At the DFT (r2SCAN) level, C15 Co2Ti (remark: metallic, and in good metals electrons carry most of the heat) shows a ratio of bulk to shear moduli (K/G) of 2.24, a compressional wave velocity of 6.22 km s⁻¹, a transverse speed of sound of 3.29 km s⁻¹, a mean sound velocity vm of 3.67 km s⁻¹, a Debye temperature TD of 472 K and a lower limit of lattice thermal conductivity of 1.3 W/(m K).

At the DFT (r2SCAN) level, Ni5HfSb in No. 123 (remark: metallic, and in good metals electrons carry most of the heat) shows a ratio of bulk to shear moduli (K/G) of 3.37, a compressional wave velocity of 4.74 km s⁻¹, a transverse speed of sound of 2.19 km s⁻¹, a mean sound velocity vm of 2.46 km s⁻¹, a Debye temperature TD of 304 K and a lower limit of lattice thermal conductivity of 0.87 W/(m K).

At the DFT (r2SCAN) level, BiSc2As in No. 166 (remark: metallic, and in good metals electrons carry most of the heat) shows a ratio of bulk to shear moduli (K/G) of 1.72, a compressional wave velocity of 4.55 km s⁻¹, a transverse speed of sound of 2.60 km s⁻¹, a mean sound velocity vm of 2.89 km s⁻¹, a Debye temperature TD of 300 K and a lower limit of lattice thermal conductivity of 0.66 W/(m K).

According to DFT (r2SCAN), wurtzite ZnSe in P63mc has a ratio of bulk to shear moduli (K/G) of 2.20, a compressional wave velocity of 4.45 km s⁻¹, a transverse speed of sound of 2.37 km s⁻¹, a mean sound velocity vm of 2.64 km s⁻¹, a Debye temperature TD of 278 K and a lower limit of lattice thermal conductivity of 0.64 W/(m K). As measured, ZnSe (F-43m) has a longitudinal speed of sound of 4.37 km/s, a transverse speed of sound of 2.46 km/s and a Debye temperature of 278.5 K (from elastic constants, ultrasonic elastic constants at low temperature).

At the DFT (r2SCAN) level, Pd5BaGe2 in No. 71 (remark: metallic, and in good metals electrons carry most of the heat) shows a ratio of bulk to shear moduli (K/G) of 2.52, a compressional wave velocity of 4.03 km s⁻¹, a transverse speed of sound of 2.05 km s⁻¹, a mean sound velocity vm of 2.30 km s⁻¹, a Debye temperature TD of 258 K and a lower limit of lattice thermal conductivity of 0.64 W/(m K).

At the DFT (r2SCAN) level, TaPd6Cu in P4/mmm (remark: metallic, and in good metals electrons carry most of the heat) shows a ratio of bulk to shear moduli (K/G) of 2.79, a compressional wave velocity of 4.79 km s⁻¹, a transverse speed of sound of 2.36 km s⁻¹, a mean sound velocity vm of 2.65 km s⁻¹, a Debye temperature TD of 322 K and a lower limit of lattice thermal conductivity of 0.88 W/(m K).

At the DFT (r2SCAN) level, Cu4Pd4Mn in No. 139 (remark: metallic, and in good metals electrons carry most of the heat) shows a ratio of bulk to shear moduli (K/G) of 2.86, a compressional wave velocity of 4.87 km s⁻¹, a transverse speed of sound of 2.38 km s⁻¹, a mean sound velocity vm of 2.67 km s⁻¹, a Debye temperature TD of 335 K and a lower limit of lattice thermal conductivity of 0.95 W/(m K).

At the r²SCAN+U level, Fe2CuSr3O9 in No. 164 (remark: metallic, and in good metals electrons carry most of the heat) shows a ratio of bulk to shear moduli (K/G) of 1.78, a compressional wave velocity of 6.87 km s⁻¹, a transverse speed of sound of 3.90 km s⁻¹, a mean sound velocity vm of 4.33 km s⁻¹, a Debye temperature TD of 575 K and a lower limit of lattice thermal conductivity of 1.6 W/(m K).